How well do first-principles methods describe CaB6 (Pm-3m)?

Entropy at 300 K. Calculations give 83.93 J/(K mol CaB6) with PBE, 91.07 J/(K mol CaB6) with PET-OMAD-S (machine-learned potential) and 84.07 J/(K mol CaB6) with PBEsol. Experiment gives 18.47 cal/(mol K) (standard entropy, 298 K).

Band gap. Calculations give 1.09 eV with r2SCAN0, 0.00 eV with vdW-DF3-opt2, 0.00 eV with PBE+D3, 0.00 eV with revPBE, 0.00 eV with PBE, 0.00 eV with r2SCAN, 0.00 eV with rVV10, 0.00 eV with LDA, 0.93 eV with QSGW, 0.00 eV with PBEsol, 0.00 eV with vdW-DF-cx, 1.05 eV with PBE0, 0.00 eV with vdW-DF2 and 0.41 eV with HSE06. Experiment gives 1.15 eV (cubic hexaboride, single crystal, ARPES combined with RIXS and x-ray absorption) and 1.0 eV (at X point, approximate, ARPES).

Young's modulus. Calculations give 235 GPa with SCAN, 209 GPa with vdW-DF-cx, 229.7 GPa with HSE06, 215 GPa with vdW-DF3-opt2, 230 GPa with PBE0, 209 GPa with revPBE, 221 GPa with PBE+D3, 221 GPa with LDA, 212 GPa with BLYP, 234 GPa with r2SCAN+D4, 208 GPa with RPBE, 213.4 GPa with PBEsol, 231 GPa with r2SCAN and 217 GPa with revTPSS. In the lab it is 451.11 GPa (293 K).

Volume. Calculations give 10.05 Å³/atom with PET-OMAD-S (machine-learned potential), 10.1 Å³/atom with PBE0, 10.42 Å³/atom with RPBE, 9.93 Å³/atom with PET-OMat-S+D3(BJ) (machine-learned potential), 10.19 Å³/atom with PBE, 10.22 Å³/atom with BEEF-vdW, 10.06 Å³/atom with PBEsol, 10.07 Å³/atom with r2SCAN+rVV10, 9.99 Å³/atom with HSEsol, 10.01 Å³/atom with r2SCAN+D3, 10.04 Å³/atom with SCAN, 10.11 Å³/atom with r2SCAN, 10.14 Å³/atom with vdW-DF-cx and 9.789 Å³/atom with LDA. In the lab it is 10.21 Å³/atom (diffraction) and 10.17 Å³/atom (diffraction).

Highest zone-center phonon (calculated without LO-TO splitting). Calculations give 1168 cm⁻¹ with PET-MAD-S 1.6 (machine-learned potential), 1257 cm⁻¹ with PET-OMAD-S (machine-learned potential), 1315 cm⁻¹ with LDA, 1257 cm⁻¹ with MACE-MPA-0 (machine-learned potential), 1280 cm⁻¹ with r2SCAN, 1320 cm⁻¹ with CHGNet 0.3.0 (machine-learned potential), 1289 cm⁻¹ with PBEsol and 1258 cm⁻¹ with PBE. Experiment gives 1279 cm⁻¹ (powder, Raman at ambient pressure).